Simulation summary

[DFT-PBEsol] tetragonal Rh2TiV3 (P4mm): enthalpy of formation = -0.34 eV/atom
[r²SCAN+rVV10] hexagonal Ni2La2I (P-6m2): enthalpy of formation = -0.77 eV/atom
[DFT-PBEsol] NaAu2Cl3 (I4/mmm): enthalpy of formation = -0.49 eV/atom
[r²SCAN+rVV10] triclinic SnGeSiS6 (P-1): enthalpy of formation = -0.55 eV/atom
[PET-OMAD-S (machine-learned potential)] Sr2AuAs (Fm-3m): enthalpy of formation = -0.94 eV/atom
[MS1] monoclinic Mg2Sr3BaSb4 (Cm): enthalpy of formation = -0.96 eV/atom
[r²SCAN+rVV10] Cu2SnCl6 (R3): enthalpy of formation = -0.96 eV/atom
[DFT-r2SCAN] rhombohedral Al6Ga12In (R-3m): enthalpy of formation = 0.08 eV/atom
[optB88-vdW] orthorhombic InCa2 (Cmcm) (remark: doubtful: it includes the strain energy of another functional's geometry): enthalpy of formation = -0.34 eV/atom
[PET-OMat-S (machine-learned potential)] Ca2FeRu3Si2P2 (Iba2): enthalpy of formation = -0.79 eV/atom
[DFT-r2SCAN] monoclinic Ga2Na2GeO6 (C2/m): enthalpy of formation = -2.00 eV/atom
[DFT-r2SCAN] tetragonal Ga2NbMg (P4/mmm): enthalpy of formation = -0.21 eV/atom
[r²SCAN+U+rVV10] NiPNO5 (Pmn21): enthalpy of formation = -1.28 eV/atom
[DFT-HSE06] hexagonal IrGe (P63/mmc) (remark: doubtful: it includes the strain energy of another functional's geometry): enthalpy of formation = -0.38 eV/atom; vs expt.: IrGe (Pnma): formation enthalpy = -66.21 kJ/mol (direct synthesis calorimetry)
[DFT-r2SCAN] cubic CuPtRhFe (F-43m): enthalpy of formation = -0.23 eV/atom
[r²SCAN+D3] tetragonal Ga3Nb5 (I4/mcm): enthalpy of formation = -0.42 eV/atom; vs expt.: formation enthalpy = -212 kJ/mol (by direct synthesis calorimetry)